Calculated properties

formula & symmetry & functional & E_f [eV atom⁻¹] & expt. \\
\hline
Cu1 Ga1 Ni2 & P4/mmm & r²SCAN & -0.26 & - \\
CeAl2 & Fd-3m & DFT-LDA & -0.40 & formation enthalpy -150 kJ/mol (powder, 300 K, direct isoperibol calorimetry) \\